DFT results

Crystal	Space group	Case	Functional	Result	experiment
ordered Mg0.75Hg0.25S	P-43m, cubic	magnesium interstitial (Mg_{i}), at the defect's most favorable μ limit	r²SCAN with HSE06 band edges	formation energy with Fermi level at valence band top (charge +2) -1.38 eV; formation energy with Fermi level at valence band top (charge 0) 3.69 eV	-
Ca4Hg3Sb	I4/mmm, tetragonal	-	r²SCAN	colour CIELAB (L*) 81; colour CIELAB (a*) 1; colour CIELAB (b*) 5; colour CIELAB (C*) 5	-
ZrIrSi	Pnma	-	the Boltzmann equation for a metal (on r²SCAN's electron-phonon coupling, with PBEsol's spin-orbit correction)	mean free path of electrons at 300 K in r2SCAN, with any correction for spin-orbit coupling 1.9 nm; phonon-limited resistivity at 300 K in r2SCAN, with any correction for spin-orbit coupling 109.01 μΩ cm; resistivity at 300 K of a square wire 8 nm wide in r2SCAN, with any correction for spin-orbit coupling 98.1 μΩ cm; Drude lifetime of the electrons at 300 K in r2SCAN, with any correction for spin-orbit coupling 6.1 fs; ratio of the highest to the lowest resistivity by direction 1.75; phonon-limited resistivity at 300 K along the best direction 85.27 μΩ cm	-
Zr2Ni3	Cmce, orthorhombic	-	r²SCAN	unscreened plasma energy of free electrons 3.22 eV; least unscreened plasma energy over polarisations 2.72 eV; lowest plasmon 15.34 eV; plasmonic quality −ε1/ε2 at 633 nm 0.24; sunlight absorbed by an opaque piece 36 %; daylight through a 10 nm film 18 %	-
YZrAs	P4/nmm, tetragonal	-	r²SCAN	site moments (Y) 0.18 μB; site moments (Zr) 0.08 μB	-
Y2Pd2O7	Fd-3m, cubic	-	r²SCAN	mean electron mass 1.10 electron masses	-
ordered MgTe0.8S0.2	I-4m2, tetragonal	evaluated at temperature T = 300 K	r²SCAN+rVV10	lattice thermal conductivity 7.6 W/(m K); isotopically pure lattice thermal conductivity 7.9 W/(m K); lattice thermal conductivity in 100 nm grains 3.8 W/(m K); lattice thermal diffusivity 6.1 mm²/s; isochoric heat capacity 1.25 MJ/(m³ K); heat capacity weighted anharmonic linewidth percent of frequency 0.92	-
cotunnite-type SnCl2	Pnma, orthorhombic	-	r²SCAN+rVV10	energy above hull 0.0 meV/atom; cohesive energy 3.25 eV/atom; density 4.01 g/cm³; formation energy with spin-orbit coupling -1.207 eV/atom	cohesive energy = 217 kcal/mol, or 3.14 eV per atom (298 K), density = 3.9 g/cm³ (orthorhombic), formation enthalpy = -325.1 kJ/mol (298 K, tabulated standard enthalpy of formation)
CaIrO3-type NaZnF3	-	-	r²SCAN	vibrational free energy (50 K) 45 meV/atom; vibrational free energy (100 K) 43 meV/atom; vibrational free energy (200 K) 30 meV/atom; vibrational free energy (298 K) 8 meV/atom; vibrational free energy (600 K) -99 meV/atom; vibrational free energy (1000 K) -300 meV/atom	-
Rb2BiWO4(PO4)	Ibca	-	r²SCAN	quadrupole coupling size (Bi) 55.7 MHz; highest NQR line (Bi) 8.63 MHz; field gradient Vzz (W) 5.99 ×10²¹ V/m²; field gradient's asymmetry (W) 0.70; field gradient Vzz (P) 1.47 ×10²¹ V/m²; field gradient's asymmetry (P) 0.32	-
V2SiO4	Pnma	-	r²SCAN+U	vibrational free energy (50 K) 82 meV/atom; vibrational free energy (100 K) 82 meV/atom; vibrational free energy (200 K) 76 meV/atom; vibrational free energy (298 K) 64 meV/atom; vibrational free energy (600 K) -7 meV/atom; vibrational free energy (1000 K) -153 meV/atom	-
ordered Cd0.8Zn0.2Se	R3m, rhombohedral	-	r²SCAN+rVV10	mean phonon frequency (Cd) 102 cm-1; mean phonon frequency (Zn) 129 cm-1; mean phonon frequency (Se) 149 cm-1	-